MnGa3Nb11WO36 (P1, triclinic) / r²SCAN / volume 12.1 Å³/atom
luzonite Cu3AsS4 / HSEsol / energy of formation -0.33 eV/atom; vs experiment: Cu3AsS4 (Pmn21): formation enthalpy -172.2 kJ/mol, or -0.2231 eV/atom (powder, 298 K, EMF)
Mg3NiSi2O8 (R-3m, rhombohedral) / r2SCAN+U / net moment 0.00 μB/atom
NiFeCrO4 spinel (P4122, tetragonal) / r2SCAN+U / calculated least direct gap 2.20 eV